With PBE+D3(BJ), we obtain for Br7ClNb2 [Cm, #8] a compression modulus of 16 GPa.

With GGA-PBEsol, we obtain for rock salt CaTe [Fm-3m, #225] a compression modulus of 41 GPa. In the lab, it shows a bulk modulus of 41.8 GPa (high-pressure X-ray diffraction).